Simulation summary

NiCO3 (Pnma) / r2SCAN+U / maximum spin moment within an atomic sphere: 1.72 μ_B / mean spin splitting ⟨ΔEs⟩ of the filled bands (topmost 1 eV): 0.028 eV / splitting between spin-up and spin-down bands averaged over the bottom 1 eV of empty states: 0.006 eV / total energy of the lowest non-AM ordering minus that of the lowest AM ordering: 1.6 meV per magnetic atom [experiment: NiCO3 (R-3c): ordered moment = 1.9 μB (for Ni, at 4.5 K, by neutron diffraction, on a powder)]
MgSiO3 perovskite, Mg_Si / r2SCAN with HSE06 band edges (remark: further charges may be stable) / PL FWHM (300 K, electron capture, initial charge -1): 0.91 eV
NbW2Mo3Co7 (R3m), -2.4% biaxial strain in the (0001) plane / DFT-PBEsol / mean density of states in a window of roughly ±0.4 eV centred on EF: 1.181 states/eV per atom / spin polarisation near the Fermi level: -1.57 % / max. atomic spin moment ms: 0.350 μ_B / E_strain: 28.95 meV atom⁻¹ / average of the two in-plane principal stresses (tension taken as positive): -15.45 GPa
Sr2Pd3In (P63/mmc) / DFT (r2SCAN) / ε1 at 633 nm: -4.7 / imaginary part of the dielectric function at 633 nm: 13
Cu2SiO4 (I-42d), +0.8% (001) biaxial strain / DFT-PBEsol (remark: doubtful) / lowest Γ-point phonon frequency excluding acoustic modes (imaginary reported as negative): 86.49 cm-1
tetragonal Gd2Mo3O12, O 1s, reference: IrO2, in space group 136 / DFT (r2SCAN) / core-level binding energy referenced to the VBM: 527.98 eV / XPS chemical shift: -2.02 eV / ΔBE (initial-state contribution): -3.53 eV / screening contribution to ΔEB: 1.51 eV
NASICON-type SrZr4(PO4)6, Tb_Sr / r2SCAN with HSE06 band edges / number of unpaired electrons outside 4f shells in charge state +1: 0.00 / number of unpaired electrons outside 4f shells in charge state 0: 1
CoCu2Al4(110) surface (C2/m), film 7.9 angstroms in thickness / r2SCAN+rVV10 / E_vac − EF: 4.37 eV